Simulation summary

Within DFT-r2SCAN, BeSiO3 (Aem2) is found to have an electronic part of the relative permittivity at the r²SCAN level of 2.52. Cr5Ga3 (I4/mcm) was studied in DFT-r2SCAN, where its density equals 6.68 g/cc, its energy relative to the most stable decomposition products equals 12 meV per atom, its E_coh per atom equals 3.33 eV atom⁻¹ and its DOS(EF) equals 0.49 per eV per atom. Within DFT-PBEsol, rock-salt NbC (Fm-3m) is found to have a formation enthalpy of -0.63 eV atom⁻¹. Measurements on NbC (Fm-3m) find a formation enthalpy of -140.6 kJ/mol (fcc, 298 K). ScVF6 (Fm-3m) was studied in r2SCAN+U, where its density equals 2.83 g/cc and its energy relative to the most stable decomposition products equals 6 meV per atom. Within DFT-PBE, MgH2P2O5 (Fdd2) is found to have a calculated band gap of 6.08 eV. Within r2SCAN+rVV10, from the optical spectrum, Ta4O5 (Cmmm) is found to have an intraband plasma frequency of 3.44 eV. Within G₀W₀@r2SCAN, KZnP (P63/mmc) (start: r²SCAN) is found to have a G0W0-corrected r2SCAN minimum direct band gap of 1.94 eV and a difference between the direct and fundamental band gaps (G0W0 from r2SCAN) of 0.00 eV. ordered Mg0.5Zn0.5O (R-3m) was studied in DFT-PBEsol, where its formation enthalpy equals -2.11 eV atom⁻¹. AgLuTe2 (P-421m) was studied in DFT-r2SCAN, where its formation enthalpy equals -1.00 eV atom⁻¹. RbNa2H2F (I-4m2) was studied in r2SCAN+rVV10, where its density equals 2.41 g/cc, its energy relative to the most stable decomposition products equals 53 meV per atom and its E_coh per atom equals 2.58 eV atom⁻¹. RbCdP (P63/mmc) was studied in a learned potential, harmonic, on a structure that the potential relaxed and DFT didn't, where its wavenumber of the lowest-lying q = 0 optical phonon computed with an ML potential (negative for an unstable mode) equals 49 cm^-1, its MLIP highest zone-center phonon frequency without the non-analytical correction equals 283 cm^-1, its lowest vibrational wavenumber among modes that double the unit cell (machine-learned force field, negative when imaginary) equals 30 cm^-1, its MLIP minimum phonon frequency ω_min (negative if imaginary, otherwise 0) equals 0 cm^-1, its upper limit of the phonon spectrum predicted by an ML potential equals 333 cm^-1 and its ⟨ωph⟩ (ML potential) equals 134 cm^-1. Within DFT-PBE, Li2Y2Ag (P4/nmm) is found to have a magnetic moment of 0.05 Bohr magnetons per atom. Within DFT-r2SCAN, rock-salt PbS is found to have a high-frequency dielectric constant of 13.96, a lowest zone-centre optical mode frequency of 41 cm^-1, a maximum zone-center phonon frequency with LO-TO splitting of 221 cm^-1 and a mean polar phonon frequency of 41 cm^-1. Experiment gives PbS (Fm-3m) an electronic permittivity of 17 (infrared refractive index). Within DFT-r2SCAN, NiWN2 (P63/mmc) is found to have a modulus of rigidity (G) of 160.7 GPa and a Young's modulus of elasticity of 408 GPa. AlB2-type MoB2 was studied in DFT-PBEsol, where its θD^el equals 766.5 K. As measured, MoB2 (phase not stated) has a Debye temperature of 534 K (calorimetric, low-temperature heat capacity). FeVO4 (I41md) was studied in r2SCAN+U, where its max. AM spin splitting equals 0.62 eV, its mean altermagnetic spin-splitting energy ⟨ΔE⟩ equals 0.107 eV and its energy by which the lowest altermagnetic ordering is favored over its best non-AM competitor equals 22.3 meV per magnetic atom. Within at 0 K, r2SCAN+rVV10, SrSnGeSe3S (Cc) is found to have a largest clamped electro-optic coefficient of 15.86 pm/V, a maximum clamped electro-optic figure of merit n³r of 365.1 pm/V and a maximum clamped EO figure of merit n³r/εr (εr in the field direction) of 16.67 pm/V. Within DFT-r2SCAN, LiPtSb (Pnma) is found to have a hyperbolic bandwidth of 0.00 eV, a chroma C* of 10, a CIELAB lightness of 79, an a* of 3, a b* (yellowness/blueness) of 10 and a lowest plasma energy ħω_p over all polarisations of 4.66 eV. YRhP (P63/mmc) was studied in linear response in PBEsol, where its λ equals 0.91. Within a fit to the RPA's screening (on r2SCAN's bands), Bi(IO3)2Br (C2) is found to have a range-separation parameter of 1.25 Å⁻¹. The (001) surface of Pd4S (P-421c) (8.3 Å film) was studied in DFT-PBEsol, where its mean distance to the closest neighbouring atom equals 2.282 Å, its separation of the film's two opposite outermost atomic planes equals 7.026 Å and its closest atom–atom distance equals 2.244 Å. Nb3Te4 (P63/m) was studied in a learned potential, at 300 K with vibrations, on a structure that the potential relaxed and DFT didn't, where its volume at 300 K from a machine-learned potential including vibrational effects equals 25.69 Å3/atom. Experiment gives it a volume of 25.69 Å³/atom (diffraction). TiSnS4 (I-4) (on the lattice of ZrSnS4) was studied in DFT-PBEsol, where its directionally averaged hole effective mass (harmonic mean) equals 1.004 m_0. Within DFT-r2SCAN, TlYF6 (Amm2) is found to have a magnetic moment of 0.00 Bohr magnetons per atom. BaNi2MnO6 (P312) was studied in DFT-r2SCAN, where its density equals 5.17 g/cc and its E_coh per atom equals 4.99 eV atom⁻¹. Within r2SCAN+U, FeVMoO7 (P21/c) is found to have a density of 2.73 g/cc and an energy relative to the most stable decomposition products of 42 meV per atom. Within PBE+SOC, TaMo3 (P4/mmm) is found to have a density of electronic states g(E) within roughly 0.2 eV on either side of the Fermi level of 0.500 states/eV per atom and a Fermi-surface average of vF of 6.774 10⁵ m/s. Within PBEsol+D3, orthorhombic SiS2 (+2.4% uniaxial strain along [100]) is found to have a calculated band gap of 2.48 eV. ordered Sc0.25Al0.75N (Pm-3m) was studied in DFT-PBEsol, where its GH equals 194.6 GPa, its VRH-averaged elastic modulus E equals 460.1 GPa, its highest Gamma-point phonon wavenumber of the calculated cell equals 699.5 cm^-1, its ScN–AlN mixing energy (Fm-3m endmembers as reference) equals 157.6 meV per atom, its Poisson's ratio νH in the Hill approximation equals 0.182 and its speed of sound (longitudinal, polycrystalline) equals 11.03 km/s. Within DFT-r2SCAN, YNi3As2 (C2/m) is found to have a volume of 14.7 Å3/atom. BaThI6 (C2) was studied in DFT-r2SCAN, where its magnetic moment equals 0.00 Bohr magnetons per atom. Ti2Ta5Ga3C4 (R-3m) was studied in DFT-r2SCAN, where its density equals 10.93 g/cc, its energy relative to the most stable decomposition products equals 33 meV per atom and its DOS(EF) equals 0.30 per eV per atom.